PET-OMat-S (machine-learned potential) run on β-MoGe2 (space group I4/mmm) finished: cell volume per atom = 15.4 A^3/atom [expt.: MoGe2 (Pnma): volume = 15.65 Å³/atom (diffraction)]
r2SCAN+rVV10 run on Sr2CaZn2Ge2 (space group R-3m) finished: Zn 3d electron count per atom (filled states) = 10, occupied Zn 3d band center relative to the Fermi level = -7.78 eV, Ge 4s electron count per atom (filled states) = 1.7, occupied Ge 4s band center relative to the Fermi level = -8.73 eV, Ge 4p electron count per atom (filled states) = 4.3, occupied Ge 4p band center relative to the Fermi level = -2.43 eV
r2SCAN run on intermetallic LaHg₂ (space group P6/mmm) finished: highest magnetic moment on any atom = 0.12 μ_B, volume magnetization μ0M = 0.03 T, magnitude of the spin polarisation of the Fermi-level density of states = 24 %, energy of the lowest non-ferromagnetic order relative to the ferromagnetic state = 8 meV per magnetic atom
r2SCAN run on intermetallic LaMgGa₂ (space group Pnma) finished: DOS at EF = 0.42 per eV per atom
r2SCAN run on LiLa2V3O6(CO3)2 (space group P-1) finished: modulus of elasticity in shear = 38 GPa, modulus of elasticity = 99 GPa
PBEsol+DMFT run on Sr2ZrPdO6 (space group Fm-3m) finished: highest long-lived on-site d-electron moment in the paramagnetic (PM) phase = 0.000 μ_B, max. d-shell μ_inst = 1.094 μ_B
r2SCAN run on KH4F5 (space group I41/a) finished: modulus of elasticity in shear = 6.8 GPa, modulus of elasticity = 17.6 GPa, negative ratio of transverse to axial strain = 0.30, density = 1.86 g/cm³, incompressibility K = 14.4 GPa, universal anisotropy index A^U = 0.35 [expt.: density = 1.7 g/cm³ (scheelite type, single crystal, X-ray density, single-crystal X-ray diffraction)]
r2SCAN run on Na₂USiO₆ (space group P4₂/m) finished: formation energy from the elements = -2.89 eV atom⁻¹
r2SCAN run on cesium gold fluoride (CsAuF₄) (space group Immm) finished: modulus of elasticity in shear = 9.1 GPa, modulus of elasticity = 24.1 GPa, negative ratio of transverse to axial strain = 0.32, density = 5.95 g/cm³, incompressibility K = 20.1 GPa, universal anisotropy index A^U = 1.3
r2SCAN run on BaUSi₂O₈ (space group Cmcm), (010) surface plane, outermost layer O, subsurface Ba, from the bulk band edges finished: surface electron affinity = 4.10 eV
r2SCAN+rVV10 shifted to the HSE06 gap run on cesium titanium chloride (Cs₃TiCl₇) (space group P4/mbm) finished: direct absorption onset at α = 1 μm⁻¹ = 3.13 eV, calculated optical absorption onset relative to Eg = 0.06 eV, direct absorption onset at α = 10 μm⁻¹ = 3.84 eV, optical absorption coefficient for vertical transitions at a wavelength of 589 nm = 0.00 per μm, theoretical maximum power conversion efficiency of a 0.5 μm thick solar cell from direct absorption = 2.7 %
HSE06 run on Zn₅Se₄S (space group R3m), Zn-site Li (Li_Zn), crystallographic site 3a located at 0, 0, 0 finished: E(0/1-) - E_VBM = 0.11 eV, E_CBM - E(0/1-) = 2.34 eV
r2SCAN run on copper molybdenum oxide (CuMoO₄) (space group P1̄) finished: one-dimensional rms displacement of Cu atoms at 298 K = 0.086 Å, one-dimensional rms displacement of Mo atoms at 298 K = 0.076 Å, one-dimensional rms displacement of O atoms at 298 K = 0.099 Å
r2SCAN+rVV10 run on P4/nmm ZrS(001) on Fm-3m CaS(100) finished: minimum distance across the interface d_min = 3.02 Å, potential step due to the interface dipole = 0.195 eV
r2SCAN run on Ga2S3 (space group Cm) finished: hole Fröhlich polaron binding energy = 78 meV, electron Fröhlich polaron binding energy = 33 meV
r2SCAN+U+rVV10 run on cesium vanadium bromide (Cs₃VBr₆) (space group R3̄c) finished: E_above_hull = 40 meV per atom, density = 3.84 g/cm³
HSE06 run on amorphous HfAl2O5, As on Al's site (remark: this method missed its lab check; a learned potential made the glass; only 3 of 6 sites gave a value) finished: std. dev. over sites, vertical level vs. VBM, 0 → -1 = 0.37 eV
r2SCAN run on La6CoIn2C (space group R-3) finished: ρλ product along the least favorable axis = 29.9 ×10⁻¹⁶ Ω m²
r2SCAN run on potassium uranium oxide (K₄UO₅) (space group P1̄) finished: centre of the most intense infrared absorption band = 527 cm⁻¹, integrated IR intensity (strongest peak) = 1318 km/mol, sum of IR intensities = 5034 km/mol, highest LO frequency of the IR-active modes = 664 cm⁻¹
r2SCAN+rVV10 run on Bi₂Hg₃S₂Cl₈ (space group C2/m) finished: E_above_hull = 0.0 meV per atom, cohesive energy per atom = 2.53 eV atom⁻¹, density = 5.71 g/cm³, formation energy with SOC = -0.877 eV atom⁻¹ [expt.: Bi2Hg3S2Cl8 (monoclinic): density = 5.744 g/cm³ (X-ray density)]
r2SCAN run on NaCaAlSi₂O₇ (space group Cmm2) finished: conduction-band density-of-states effective mass = 0.48 m_e, effective density of states for electrons at T = 300 K = 8.3e+18 cm^-3, energy of the next conduction band above the lowest one = 1.77 eV, hole effective mass = 6.2 m_e, effective hole mass for density of states calculations = 9.1 m_e, Nv at 300 K = 6.9e+20 cm^-3
HSE06 run on cesium thallium tin bromide (Cs₂Tl₂SnBr₆) (space group C2/m) finished: calculated band-gap energy = 3.24 eV
r2SCAN+rVV10 run on BaNdAgTe₂Se (space group Cmcm) finished: formation energy from the elements = -1.62 eV atom⁻¹
r2SCAN run on Ba2SrO3 (space group Fddd) finished: b-axis electron effective mass = 0.52 m_e, me*[100] = 0.53 m_e, electron effective mass along c = 0.54 m_e